Computed values

[a hybrid's calculation of manganese's light (HSE06 ΔSCF on r²SCAN+U's structure, scaled to measurement)] Ca₂Sn₃O₈ [C2/m, monoclinic]: emission energy Eem of Mn²⁺ = 2.02 eV